1. LuTl3 in #221: GGA-PBEsol volume 25.1 Å³ per atom [experimental value: volume 25.18 Å³/atom (diffraction)]
2. V4CrAl in #10: r²SCAN volume 13.5 Å³ per atom